DFT results

Task: estimate the r²SCAN result for the (110) surface of CaFeOSe in Cmc21 (ending in O over Fe, from the bulk band edges).
Answer: surface IP 4.56 eV

Q: What does GGA-PBEsol give for cubic Fe₂CrV (110) in F4̄3m (6.0 Å thick) (remark: doubtful)?
A: The mean nearest-neighbour distance is 2.363 angstrom, the geometric slab thickness excluding atomic radii is 3.962 angstrom and the closest atom–atom distance is 2.314 angstrom.

Q: What does HSE give for hexagonal Cu₃Pt₂Ba in P6/mmm?
A: The mean atomic volume is 18.2 A^3/atom.

Q: What does r²SCAN give for breathing pyrochlore Cr₄GaCuS₈?
A: The 11 component of the elastic stiffness tensor in Voigt notation is 151 GPa, the 12 component of the elastic stiffness tensor in Voigt notation is 69.9 GPa and the 44 component of the elastic stiffness tensor in Voigt notation is 53.8 GPa.

Task: estimate the PBE0 result for B at the Si position adjacent to P at the Si position in beta-trisilicon tetranitride in P6₃/m.
Answer: complex binding energy (positive if bound) for B_Si (q = 0) + P_Si (q = +1) -> (B_Si–P_Si) (q = +1) 0.21 eV, complex binding energy (positive if bound) for B_Si (q = -1) + P_Si (q = +1) -> (B_Si–P_Si) (q = 0) 0.71 eV and complex binding energy (positive if bound) for B_Si (q = -1) + P_Si (q = -1) -> (B_Si–P_Si) (q = -2) -0.11 eV

Task: estimate the BEEF-vdW result for Pd substituting for Cu in Co2AgCu in I4/mmm (1 in 9) (remark: doubtful: it includes the strain energy of another functional's geometry).
Answer: ΔE_sub -0.22 eV

Q: What does r²SCAN give for orthorhombic Sn₂Au₈Pd in Immm?
A: The formation enthalpy is -0.04 eV per atom.

When MgTi2O5 (Cmcm) is measured, the formation enthalpy is -2509 kJ/mol (298 K, NIST-JANAF thermochemical tables).
Q: What does MACE-MPA-0 (a learned potential that was trained on PBE), at its own relaxed structure and not DFT's give for pseudobrookite magnesium dititanate?
A: The formation enthalpy is -2.94 eV per atom.

Q: What does r²SCAN give for monoclinic InYBaO₄ in P2₁/c (300 K)?
A: The lattice component of thermal conductivity (κl) is 3.5 W/m·K, the lattice thermal conductivity without isotope scattering is 3.5 W/m·K, the lattice thermal conductivity κL for 100 nm grains is 2.3 W/m·K, the phonon thermal diffusivity is 1.5 mm²/s, the CV per unit volume is 2.28 MJ/(m³ K) and the heat-capacity-weighted anharmonic phonon linewidth as a percentage of frequency is 3.3.

Q: What does r2SCAN+U give for rhombohedral Ni₂FeTi₃P₆O₂₄ in R3?
A: The per-atom electron population of the occupied P(3p) states is 1.0, the barycentre of the filled part of the P 3p band referenced to the valence band edge Ev is -7.90 eV, the per-atom electron population of the occupied O(2p) states is 5.0 and the barycentre of the filled part of the O 2p band referenced to the valence band edge Ev is -5.68 eV.

Task: estimate the M06-SX result for cubic barium aluminum niobate in Fm3̄m (uniaxial strain ∥ [111]: +3%).
Answer: calculated bandgap 4.93 eV

Task: estimate the r²SCAN result for tetragonal Ir₄YLaSi₄ in P4/mmm (remark: metallic, and in good metals electrons carry most of the heat).
Answer: Pugh's ratio B/G 1.52, longitudinal speed of sound 5.39 km s⁻¹, sound velocity vT (shear mode) 3.19 km s⁻¹, mean acoustic wave velocity 3.53 km s⁻¹, Debye characteristic temperature 409 K and κ_min 0.99 W/m·K

Task: estimate the r²SCAN result for EuAlH5 in P212121.
Answer: Eu-site Vzz -2.64 ×10²¹ V/m², EFG asymmetry (Eu) 0.34, magnitude of e²qQ/h at the Eu site 57.6 MHz, position of the highest-frequency peak in the europium NQR spectrum 16.9 MHz, Al-site Vzz -1.95 ×10²¹ V/m² and EFG asymmetry (Al) 0.46

Q: What does GGA-PBEsol give for monoclinic SiGeO₄ in P2₁/c?
A: The directionally averaged hole effective mass (harmonic mean) is 1.262 mₑ.

Q: What does GGA-PBEsol give for tetragonal BiPd₇Te₂ (100) in I4/mmm (6.5 Å thick)?
A: The specific surface energy is 0.77 J/m2.

Q: What does r²SCAN give for triclinic Al₂CaSiS₆ in P1?
A: The crystal density is 2.26 g/cm3, the energy relative to competing phases is 84 meV atom⁻¹ and the cohesive energy Ec is 4.46 eV per atom.

Q: What does HSE give for orthorhombic BWO in Aea2 (uniaxial strain ∥ [010]: -1.5%)?
A: The calculated smallest valence-to-conduction band gap at the same k-point is 3.284 eV.

Task: estimate the r2SCAN+rVV10 result for tetragonal In₂TeS₂ in I4₁md (600 K).
Answer: lattice thermal conductivity (κl) along [100] 0.80 W/m·K, LTC along the b-axis 0.80 W/m·K and lattice thermal conductivity along the c axis 0.82 W/m·K

Q: What does r²SCAN give for tetragonal Co₅CrAs in P4/mmm?
A: The bare plasma frequency ωpl is 2.06 eV, the Fermi velocity vF (rms) is 1.51 ×10⁵ m/s, the interconnect figure of merit ρλ is 20.0 ×10⁻¹⁶ Ω m², the min. plasma freq. is 1.27 eV, the maximum plasma frequency is 2.36 eV and the ρ × λ (best axis) is 14.6 ×10⁻¹⁶ Ω m².

Q: What does r²SCAN give for monoclinic Ti₂Sc₂N₃ in C2/m?
A: The reflectance dip wavelength is 700 nm and the reflectance at the dip is 41 %.

Q: What does r²SCAN give for hexagonal GaZnHf₄C₂ in P6̄m2?
A: The density of states at the Fermi energy is 0.37 per eV per atom.

Task: estimate the r²SCAN result for TiCuSb in I4/mmm.
Answer: Ti 3d projected DOS at the Fermi level (states/eV per Ti atom) 1.13, Cu 3d projected DOS at the Fermi level (states/eV per Cu atom) 0.098, Sb 5s projected DOS at the Fermi level (states/eV per Sb atom) 0.012 and Sb 5p projected DOS at the Fermi level (states/eV per Sb atom) 0.16

Task: estimate the HSE result for monoclinic Ga₂In₂AsSbP₂ in Pm (at 1 GPa).
Answer: mean atomic volume 25.3 A^3/atom

Task: estimate the r2SCAN+rVV10 result for monoclinic rubidium tetraiodozincate in P2₁/m.
Answer: average Bader charge of Rb 0.84 e, average Bader charge of Zn 0.80 e and average Bader charge of I -0.62 e

Task: estimate the r²SCAN result for monoclinic Ca₂(C₂O₄)Cl₂·2H₂O in C2/m.
Answer: magnitude of e²qQ/h at the Cl site 3.90 MHz and position of the highest-frequency peak in the chlorine NQR spectrum 2.19 MHz

Task: estimate the r²SCAN result for CaZnGe2O6 in C2/c.
Answer: me* (9° from c*) 0.35 mₑ and me* perpendicular to that axis 0.42 mₑ

Q: What does r2SCAN+rVV10 give for monoclinic ScYC in C2/m?
A: The C-site Vzz is 0.85 ×10²¹ V/m² and the EFG asymmetry (C) is 0.00.

Task: estimate the r2SCAN+rVV10 result for rhombohedral Sn₂InLiCl₆ in R3.
Answer: in-plane (ab) electron effective mass 1.1 mₑ and effective electron mass in the c direction 0.94 mₑ

Task: estimate the HSE06+SOC result for electrons in chalcopyrite cadmium tin diphosphide in I4̄2d.
Answer: thermopower at 300 K for a doping level of 1e+18 cm⁻³ -196 μV/K and thermopower at 300 K for a doping level of 1e+19 cm⁻³ -64 μV/K

Task: estimate the r2SCAN+U result for monoclinic Ni₂K₃AsO₆ in C2/m.
Answer: conduction-band effective mass 0.47 mₑ

Q: What does r2SCAN with HSE06 band edges give for F at the O position in triclinic Zr₃Y₄O₁₂ in P1̄ (Wyckoff site 2i, x = 0.31, y = 0.07, z = 0.94)?
A: The E(+1/0) - E_VBM is 4.97 eV, the E_CBM - E(+1/0) is 0.85 eV, the E(0/-1) - E_VBM is 5.03 eV and the E_CBM - E(0/-1) is 0.80 eV.

Q: What does r²SCAN give for AuCu on Ge (110)?
A: The specific interface energy γi is 0.74 J/m2.